Computed values

Task: estimate the r2SCAN result for TiSn2O4 (space group C2/m).
Answer: theoretical energy band gap 1.5 eV
In experiments on TiSn2O4 (P42/mbc), the optical gap is 1.5 eV (roughly, the onset of the photovoltage, at an unstated temperature, by surface photovoltage spectroscopy, on a powder).

Q: What does HSE06 give for MnTe6O13 (space group R-3)?
A: The theoretical energy band gap is 3.5 eV.

Q: What does LDA give for ScLa (space group P4/nmm)?
A: The theoretical energy band gap is 0.0 eV.

Q: What does GW (G0W0 from r²SCAN) give for PbF4 (space group I4/mmm)?
A: The theoretical energy band gap is 5.0 eV.

Task: estimate the HSE06 result for Na4P2Se6 (space group C2/m).
Answer: theoretical energy band gap 2.8 eV

Q: What does HSE06 give for C18H48GeSi4 (space group R3)?
A: The theoretical energy band gap is 5.8 eV.

Q: What does CAM-B3LYP give for Gd4GaSbS9 (space group Aea2) (r2SCAN-optimized structure)?
A: The theoretical energy band gap is 5.9 eV.
Experiment gives it a band gap of 2.41 eV (orthorhombic).

Q: What does r2SCAN give for Ti4Al3 (space group P6/mmm)?
A: The theoretical energy band gap is 0.0 eV.

Q: What does vdW-DF-C09 give for Y3Pd3Zn2Cd (space group Amm2)?
A: The theoretical energy band gap is 0.0 eV.

Q: What does HISS give for Cu2HgSiSe4 (space group I-42m)?
A: The theoretical energy band gap is 1.5 eV.

Q: What does HSE06 give for MgZnSSe (space group R3m) ((10-10)-plane biaxial strain: -2.4%, cell clamped out of plane)?
A: The theoretical energy band gap is 3.2 eV.

Q: What does r²SCAN+rVV10 give for Rb2PaUTe4 (space group P2/m)?
A: The theoretical energy band gap is 0.0 eV.

Q: What does r2SCAN give for CaFe2Ga9 (space group P6/mmm)?
A: The theoretical energy band gap is 0.0 eV.

Task: estimate the DD-r²SCANH result for MgLu2HfO6 (space group R3).
Answer: theoretical energy band gap 7.4 eV

Q: What does HSE06 give for BaSr2O3 (space group Immm)?
A: The theoretical energy band gap is 3.8 eV.

Task: estimate the r²SCAN+rVV10 result for Na2AlBr5 (space group Cmcm).
Answer: theoretical energy band gap 3.5 eV